Q: What does PET-OMAD-S (machine-learned potential) give for TiIn [P4/mmm]?
A: The lowest optical phonon at the zone centre (negative if imaginary) is 168.4 cm⁻¹, the mean linear thermal expansion coefficient at 300 K is 8.394 10⁻⁶/K, the mean Grüneisen parameter at 300 K is 1.153, the heat capacity at constant pressure at 300 K is 47.76 J/(mol K) and the entropy at 298.15 K is 67.52 J/(mol K).

Task: estimate the DFT-r2SCAN result for D03 Fe₃Co [Fm3̄m].
Answer: energy above hull 17 meV/atom, cohesive energy 4.79 eV/atom, states at Fermi level 0.32 per eV per atom, unenhanced Sommerfeld coefficient 3.04 mJ/(mol K²) and density 8.22 g/cm³

Q: What does DFT-r2SCAN give for hexagonal RhZn₂Ge [P6₃/mmc]?
A: The energy above hull is 28 meV/atom, the cohesive energy is 3.39 eV/atom, the states at Fermi level is 0.19 per eV per atom, the unenhanced Sommerfeld coefficient is 1.76 mJ/(mol K²) and the density is 8.39 g/cm³.

Task: estimate the DFT-r2SCAN result for tetragonal VCo₃In₂ [P4/mmm].
Answer: energy above hull 102 meV/atom, cohesive energy 3.90 eV/atom, states at Fermi level 0.56 per eV per atom, unenhanced Sommerfeld coefficient 7.92 mJ/(mol K²) and density 9.00 g/cm³

Q: What does DFT-r2SCAN give for orthorhombic RuB₂ [Pmmn]?
A: The specific heat at 300 K is 0.405 J/(g K) and the electrons part of heat capacity is 0.3 J/(mol K).

Q: What does DFT-r2SCAN give for monoclinic Ca₃Zn₄In₂ [C2/m]?
A: The energy above hull is 20 meV/atom, the cohesive energy is 2.28 eV/atom, the states at Fermi level is 0.39 per eV per atom, the unenhanced Sommerfeld coefficient is 8.28 mJ/(mol K²) and the density is 4.91 g/cm³.

Q: What does r2SCAN+rVV10 give for amorphous (ZrO₂)₀.₄₈₆(HfO₂)₀.₄₀₉(Ta₂O₅)₀.₁₀₅ (remark: a learned potential made the glass)?
A: The vibrational entropy at 300 K is 2.35 k_B per atom and the zero-point energy is 69.0 meV/atom.

Task: estimate the r2SCAN+U result for monoclinic InMoO₄ [P2₁/c].
Answer: vibrational entropy (50 K) 6.6 J/(mol K), vibrational entropy (100 K) 26.4 J/(mol K), vibrational entropy (200 K) 72.6 J/(mol K), vibrational entropy (298 K) 113.4 J/(mol K), vibrational entropy (600 K) 203.4 J/(mol K) and vibrational entropy (1000 K) 276.0 J/(mol K)

Q: What does PBEsol+DMFT give for orthorhombic Zr₂Ti₃VO₂ [Imm2] (-2.4% uniaxial strain along [010])?
A: The electronic heat capacity coefficient γ is 14.744 mJ/(mol K²).

Task: estimate the DFT-r2SCAN result for monoclinic ordered IrSn₀.₂₅Si₀.₇₅ [Pm].
Answer: energy above hull 105 meV/atom, cohesive energy 6.25 eV/atom, states at Fermi level 0.48 per eV per atom, unenhanced Sommerfeld coefficient 2.26 mJ/(mol K²), density 12.97 g/cm³ and formation energy with spin-orbit coupling -0.505 eV/atom

Task: estimate the DFT-r2SCAN result for tetragonal Ce₂RhIn₈ [P4/mmm].
Answer: energy above hull 0.0 meV/atom, cohesive energy 3.53 eV/atom, states at Fermi level 0.51 per eV per atom, unenhanced Sommerfeld coefficient 13.2 mJ/(mol K²) and density 8.02 g/cm³
In the lab, it shows a Sommerfeld coefficient of 800 mJ/(mol K²) (roughly, in the paramagnetic state, above the Néel temperature, from the heat capacity, on a single crystal).

Task: estimate the DFT-r2SCAN result for hexagonal BaYGe₄N₇ [P6₃mc].
Answer: vibrational entropy (50 K) 17 J/(mol K), vibrational entropy (100 K) 65 J/(mol K), vibrational entropy (200 K) 164 J/(mol K), vibrational entropy (298 K) 247 J/(mol K), vibrational entropy (600 K) 434 J/(mol K) and vibrational entropy (1000 K) 590 J/(mol K)